Calculated properties

Compound; Symmetry; lab value; Functional; Result
monoclinic As₃CuSn₂; Cc; -; r2SCAN, harmonic; "vibrational entropy at 298 K by r2SCAN 223.2 J/(mol K); highest phonon at Γ without the LO shift by r2SCAN 234 cm⁻¹; most imaginary phonon (negative, or 0 if there is none) by r2SCAN 0 cm⁻¹; lowest optical phonon at Γ (negative if imaginary) by r2SCAN 47 cm⁻¹; mean phonon frequency by r2SCAN 150 cm⁻¹; zero-point energy by r2SCAN 27.8 meV per atom"
scheelite-type CaF₄Zn; -; highest zone-centre phonon 474 cm⁻¹ (scheelite, single crystal, 300 K, Raman scattering); r2SCAN, harmonic; "vibrational entropy at 298 K by r2SCAN 153.6 J/(mol K); highest phonon at Γ without the LO shift by r2SCAN 481 cm⁻¹; most imaginary phonon (negative, or 0 if there is none) by r2SCAN 0 cm⁻¹; lowest optical phonon at Γ (negative if imaginary) by r2SCAN 79 cm⁻¹; mean phonon frequency by r2SCAN 256 cm⁻¹; zero-point energy by r2SCAN 47.5 meV per atom"
rhombohedral ordered Na₀.₂Li₀.₈F; R3̄m; -; r2SCAN, harmonic; "vibrational entropy at 298 K by r2SCAN 38.2 J/(mol K); highest phonon at Γ without the LO shift by r2SCAN 626 cm⁻¹; most imaginary phonon (negative, or 0 if there is none) by r2SCAN 0 cm⁻¹; lowest optical phonon at Γ (negative if imaginary) by r2SCAN 55 cm⁻¹; mean phonon frequency by r2SCAN 306 cm⁻¹; zero-point energy by r2SCAN 56.9 meV per atom"
tetragonal Ge₂NaPt₄; P4₂/mnm; -; r2SCAN, harmonic; "vibrational entropy at 298 K by r2SCAN 273.7 J/(mol K); highest phonon at Γ without the LO shift by r2SCAN 238 cm⁻¹; most imaginary phonon (negative, or 0 if there is none) by r2SCAN 0 cm⁻¹; lowest optical phonon at Γ (negative if imaginary) by r2SCAN 61 cm⁻¹; mean phonon frequency by r2SCAN 134 cm⁻¹; zero-point energy by r2SCAN 25.0 meV per atom"
orthorhombic B₄V₃; Immm; -; r2SCAN, harmonic; "vibrational entropy at 298 K by r2SCAN 75.6 J/(mol K); highest phonon at Γ without the LO shift by r2SCAN 911 cm⁻¹; most imaginary phonon (negative, or 0 if there is none) by r2SCAN 0 cm⁻¹; lowest optical phonon at Γ (negative if imaginary) by r2SCAN 250 cm⁻¹; mean phonon frequency by r2SCAN 507 cm⁻¹; zero-point energy by r2SCAN 94.3 meV per atom"
trigonal CoMn₉N₁₂Zn₂; P3̄m1; -; r2SCAN, harmonic; "vibrational entropy at 298 K by r2SCAN 446 J/(mol K); highest phonon at Γ without the LO shift by r2SCAN 644 cm⁻¹; most imaginary phonon (negative, or 0 if there is none) by r2SCAN 0 cm⁻¹; lowest optical phonon at Γ (negative if imaginary) by r2SCAN 137 cm⁻¹; mean phonon frequency by r2SCAN 327 cm⁻¹; zero-point energy by r2SCAN 60.8 meV per atom"
δ-CW; -; standard entropy 32.091 J/(mol K) (298 K); r2SCAN, harmonic; "vibrational entropy at 298 K by r2SCAN 31.8 J/(mol K); highest phonon at Γ without the LO shift by r2SCAN 620 cm⁻¹; most imaginary phonon (negative, or 0 if there is none) by r2SCAN 0 cm⁻¹; lowest optical phonon at Γ (negative if imaginary) by r2SCAN 569 cm⁻¹; mean phonon frequency by r2SCAN 425 cm⁻¹; zero-point energy by r2SCAN 79.0 meV per atom"
monoclinic GePtSc₂; P2₁/m; -; r2SCAN, harmonic; "vibrational entropy at 298 K by r2SCAN 139.2 J/(mol K); highest phonon at Γ without the LO shift by r2SCAN 277 cm⁻¹; most imaginary phonon (negative, or 0 if there is none) by r2SCAN 0 cm⁻¹; lowest optical phonon at Γ (negative if imaginary) by r2SCAN 64 cm⁻¹; mean phonon frequency by r2SCAN 160 cm⁻¹; zero-point energy by r2SCAN 29.7 meV per atom"
tetragonal Ge₂KPt₄; P4₂/mnm; -; r2SCAN, harmonic; "vibrational entropy at 298 K by r2SCAN 273.0 J/(mol K); highest phonon at Γ without the LO shift by r2SCAN 239 cm⁻¹; most imaginary phonon (negative, or 0 if there is none) by r2SCAN 0 cm⁻¹; lowest optical phonon at Γ (negative if imaginary) by r2SCAN 63 cm⁻¹; mean phonon frequency by r2SCAN 133 cm⁻¹; zero-point energy by r2SCAN 24.8 meV per atom"
monoclinic Mn₅O₈; C2/m; -; harmonic phonons (r2SCAN, with PBEsol+U's Born charges); "vibrational entropy at 298 K by r2SCAN 205 J/(mol K); harmonic heat capacity at 298 K by r2SCAN 237 J/(mol K); highest phonon at Γ without the LO shift by r2SCAN 688 cm⁻¹; most imaginary phonon (negative, or 0 if there is none) by r2SCAN 0 cm⁻¹; lowest optical phonon at Γ (negative if imaginary) by r2SCAN 175 cm⁻¹; mean phonon frequency by r2SCAN 396 cm⁻¹"